U3O8 (Cmcm): calculated and measured properties

### Density
| source | value | notes |
|---|---|---|
| r2SCAN+rVV10 | 8.34 g/cm³ | calculated |
| r2SCAN+U | 8.23 g/cm³ | calculated |
| PBEsol | 8.473 g/cm³ | calculated |
| lab | 8.38 g/cm³ | β, orthorhombic |
| lab | 8.32 g/cm³ | β |

### Volume
| source | value | notes |
|---|---|---|
| PBEsol | 15 Å³/atom | calculated |
| MACE-MPA-0 (machine-learned potential) | 15.58 Å³/atom | calculated |
| r2SCAN+U | 15.45 Å³/atom | calculated |
| rVV10+U | 16.06 Å³/atom | calculated |
| r2SCAN+rVV10 | 15.24 Å³/atom | calculated |
| r2SCAN | 15.38 Å³/atom | calculated |
| lab | 15.27 Å³/atom | diffraction |